Calculated properties

Li2AlO2F [P-3m1, no. 164] was studied in TASK, where its calculated bandgap energy equals 9.68 eV.
Sr3Ce2ZrAs6 [C2/m, no. 12] was studied in HSE06, where its calculated bandgap energy equals 0.65 eV.
Within PBEsol, CeIrAl4Sn2 [P4/mmm, no. 123] is found to have a calculated bandgap energy of 0.00 eV.
Within HSE06, CsAlS2 [C2/c] (-0.75% uniaxial strain along [010]) is found to have a calculated bandgap energy of 4.52 eV.
LiPaMoO4 [C2/m] was studied in HSE06, where its calculated bandgap energy equals 1.54 eV.
Within HSE06, PdPtSi2 [P4mm, no. 99] (uniaxial strain ∥ [100]: -0.5%) is found to have a calculated bandgap energy of 0.00 eV.
Y4Ga2O9 [P21/c] was studied in HSE06, where its calculated bandgap energy equals 5.36 eV.
Within HSE06, marcasite-type RuN2 is found to have a calculated bandgap energy of 0.00 eV.
SrTi2Nb2O6 [P4/mmm, no. 123] was studied in r²SCAN+U, where its calculated bandgap energy equals 0.00 eV.
Co5InSe8 [C2/m, no. 12] was studied in HSE06, where its calculated bandgap energy equals 0.36 eV.
Sr2Pd6AsTe [Pmmn] was studied in r2SCAN, where its calculated bandgap energy equals 0.00 eV.
AgVBr4 [C2/c, no. 15] was studied in HSE06, where its calculated bandgap energy equals 1.86 eV.
alpha-GeSe (based on the r²SCAN-rVV10 crystal structure) was studied in G0W0@r²SCAN, where its calculated bandgap energy equals 1.54 eV. Experiment gives it a band gap of 1.1 eV (orthorhombic distorted rocksalt).
NH4FrF2 [Pnma, no. 62] was studied in HSE06, where its calculated bandgap energy equals 7.20 eV.
K2Na2NpS4 [C2/m] was studied in HSE06, where its calculated bandgap energy equals 2.71 eV.
a (110)-oriented RbK4F5 surface [C2/m, no. 12] (10.8 Å slab) was studied in PBEsol, where its calculated bandgap energy equals 4.39 eV.
YLuBi2O8 [C2] was studied in B1WC, where its calculated bandgap energy equals 2.19 eV.
orthorhombic GdMnO3 was studied in HSE06, where its calculated bandgap energy equals 1.83 eV. Measurements on it find a band gap of 1.2 eV (UV-visible absorption).
Hg3PaSe2Br6 [C2/m, no. 12] was studied in r²SCAN+rVV10, where its calculated bandgap energy equals 0.27 eV.
Mo8Cr [I4/mmm, no. 139] (+1% (001) biaxial strain) was studied in r2SCAN, where its calculated bandgap energy equals 0.00 eV.
Cs2SeI4 [I4/mmm] (-1.2% biaxial strain in the (001) plane) was studied in DD-RSH-CAM, where its calculated bandgap energy equals 3.50 eV.
Within HSE06, CoPt6Cu [Fm-3m] is found to have a calculated bandgap energy of 0.00 eV.
Within LDA, Sb6STe8 [Cm, no. 8] is found to have a calculated bandgap energy of 0.28 eV.
NaHg(SO4)F [C2/c] was studied in HSE06, where its calculated bandgap energy equals 3.71 eV.
Within r2SCAN, V2NiRu7Si6 [Fmm2, no. 42] (-0.75% (001) biaxial strain) is found to have a calculated bandgap energy of 0.00 eV.
Within an optimally tuned hybrid with spin-orbit coupling, Ba4B11O20F [Cmc2_1, no. 36] (at the r2SCAN geometry) is found to have a calculated bandgap energy of 8.54 eV.
Sn2PtSe6 [P-3m1, no. 164] was studied in r2SCAN, where its calculated bandgap energy equals 0.19 eV.
anorpiment (As2S3) [P-1] was studied in DD-RSH-CAM with spin-orbit coupling, where its calculated bandgap energy equals 3.09 eV. In experiments on As2S3 (amorphous, glass), the band gap is 2.5 eV.
SrPbCu2As2 [P-3m1, no. 164] was studied in HSE06, where its calculated bandgap energy equals 0.00 eV.
SrPd4SnP2 [P4/mmm, no. 123] was studied in HSE06, where its calculated bandgap energy equals 0.00 eV.
SbOCl2Br [C2/m, no. 12] was studied in rVV10, where its calculated bandgap energy equals 0.62 eV.
Within HSE06, Co3InSnS2 [R-3m] is found to have a calculated bandgap energy of 0.72 eV.